Simulation summary

Crystal; Symmetry; System; Method; Result; measured
K3SbSe3; R3m, No. 160; -; HSE06; computed direct gap Eg,dir 2.823 eV; -
scandium oxysulphide; C2/c, No. 15; -; vdW-DF2; computed direct gap Eg,dir 2.416 eV; -
BaAg2SiSe4; I-42m, No. 121; +1% biaxial strain in the (001) plane; HISS; "computed direct gap Eg,dir 2.256 eV; E_strain 1.272 meV/atom; half-trace of the in-plane stress tensor (compression negative) 0.773 GPa"; -
BiN2F5; Immm; +3% biaxial strain in the (100) plane; r2SCAN; computed direct gap Eg,dir 3.241 eV; -
Hf3SnS7Se; P3m1; -; HSE06+D3(BJ); "computed direct gap Eg,dir 2.229 eV; optical transition energy (median) 5.974 eV"; -
ordered GaTe0.5S0.5; R3m, No. 160; -3% uniaxial strain along [1-100], other dimensions held; sX-LDA; computed direct gap Eg,dir 0.894 eV; -
Mg8TiSi3Se16; Pm, No. 6; -; B3PW91; computed direct gap Eg,dir 3.142 eV; -
Sn3Ge3Se5Te; P4mm, No. 99; +1.6% biaxial strain in the (001) plane, other dimensions held; GW (G0W0 from r2SCAN); computed direct gap Eg,dir 0.624 eV; -
Na3SiTe3; C2/m, No. 12; -; HSE06; computed direct gap Eg,dir 2.324 eV; -
AuAlS2; P42/m; -; HSE06; computed direct gap Eg,dir 4.679 eV; -
BaAg2GeS4; I222; (010) surface, 10.3 Å film; PBEsol+D3(BJ); computed direct gap Eg,dir 1.213 eV; -
CaPbSn2O6; Pmm2, No. 25; at 6 GPa; HSE06@PBE; computed direct gap Eg,dir 4.588 eV; -
In2Ga2Te3Se3; Cm; -; GW (G0W0 from r2SCAN); computed direct gap Eg,dir 1.171 eV; -
ordered Cs0.5Na0.5Br; P4/nmm, No. 129; -1.5% biaxial strain in the (001) plane; HSE06; "computed direct gap Eg,dir 5.206 eV; E_strain 2.036 meV/atom; half-trace of the in-plane stress tensor (compression negative) -0.496 GPa"; -
B6NP5; Pmm2, No. 25; -; DD-RSH-CAM; "computed direct gap Eg,dir 1.677 eV; optical transition energy (median) 7.208 eV"; -
trigonal caesium bismuth bromide; -; -3% biaxial strain in the (0001) plane; evGW0@r2SCAN; computed direct gap Eg,dir 4.391 eV; unstrained Cs3Bi2Br9 (P-3m1): optical gap 2.84 eV (spectroscopic ellipsometry)